First-principles data

compound, symmetry, system, theory, result, observed
FeHf₂Ta₃O₁₃, No. 8, -, DFT-PBE, largest atomic magnetic moment 3.51 μB; magnetization 0.00 T; FM stabilisation energy against the most favourable competing order -93 meV per magnetic atom, -
LaCo2B2, I4/mmm, -, DFT-PBEsol, ρ × λ parallel to the c axis 10.71 10⁻¹⁶ Ω m², -
Hf₂S, No. 164, -, DFT (r2SCAN), crystallographic density D_x 11.15 g cm⁻³; E_hull (compound itself excluded from the hull) 30 meV atom⁻¹; cohesion energy 6.37 eV atom⁻¹; DOS at E_F 0.24 per eV per atom, Hf2S (P63/mmc): density = 11 g/cm³ (x-ray)
Na₂PdF, No. 166, -, DFT (r2SCAN), magnetic moment per atom 0.00 μ_B/atom, -
Mg₂PdPt, No. 123, -, DFT (r2SCAN), magnetic moment per atom 0.00 μ_B/atom, -
alpha-Cs₃Sb₂Cl₉, No. 150, under 4 GPa pressure, revPBE+D3(BJ), hole effective mass (harmonic mean over directions) 0.918 m_0, -
ZnSiN₂, No. 166, +1.6% equibiaxial strain in (0001), DFT-PBEsol, modulus of rigidity (Hill average) 115.5 GPa; isotropic Young's modulus in the Voigt–Reuss–Hill (VRH) scheme 296.1 GPa; elastic strain energy 7.646 meV atom⁻¹; average of the two in-plane principal stresses (tension taken as positive) 9.454 GPa; ν_H 0.282, -
PbTaS₂, No. 194, -, DFT (r2SCAN), solar absorptance of a flat surface 51 %; Q_LSP (−ε′/ε″) at 633 nm 0.00; R at 633 nm 37 %; light transmittance τ_v of a layer of thickness 10 nm under daylight illumination 44 %, -
BiVO₄, No. 150, -, DFT-PBE, magnetic moment per atom 0.00 μ_B/atom, -
(Se4S4)(Cl2)4, I4, -, r2SCAN+D4, crystallographic density D_x 2.36 g cm⁻³; E_hull (compound itself excluded from the hull) 252 meV atom⁻¹, -
alpha-quartz GeO₂, -, -, DFT (r2SCAN), calculated direct band gap 3.910 eV, "band gap = 6.6 eV (hexagonal, quartz type)"
RbIClF, Cm, -, r2SCAN+rVV10, crystallographic density D_x 3.52 g cm⁻³; E_hull (compound itself excluded from the hull) 53 meV atom⁻¹; cohesion energy 2.76 eV atom⁻¹, -
Li₂Mg₂PN, No. 166, -, r2SCAN+rVV10, crystallographic density D_x 2.14 g cm⁻³; E_hull (compound itself excluded from the hull) 314 meV atom⁻¹; cohesion energy 3.11 eV atom⁻¹; DOS at E_F 0.06 per eV per atom, -
NaScO₂, No. 141, -, hybrid DFT (HSE06), formation energy from the elements -2.88 eV atom⁻¹, -
Ba(OH)F, No. 44, -, r2SCAN+rVV10, crystallographic density D_x 4.52 g cm⁻³; E_hull (compound itself excluded from the hull) 57 meV atom⁻¹; cohesion energy 4.84 eV atom⁻¹, -
GeS, No. 187, -, DFT-PBEsol, calculated band gap 0.00 eV, "GeS (orthorhombic layered alpha-GeS, Pnma): band gap = 1.56 eV (300 K, optical absorption)"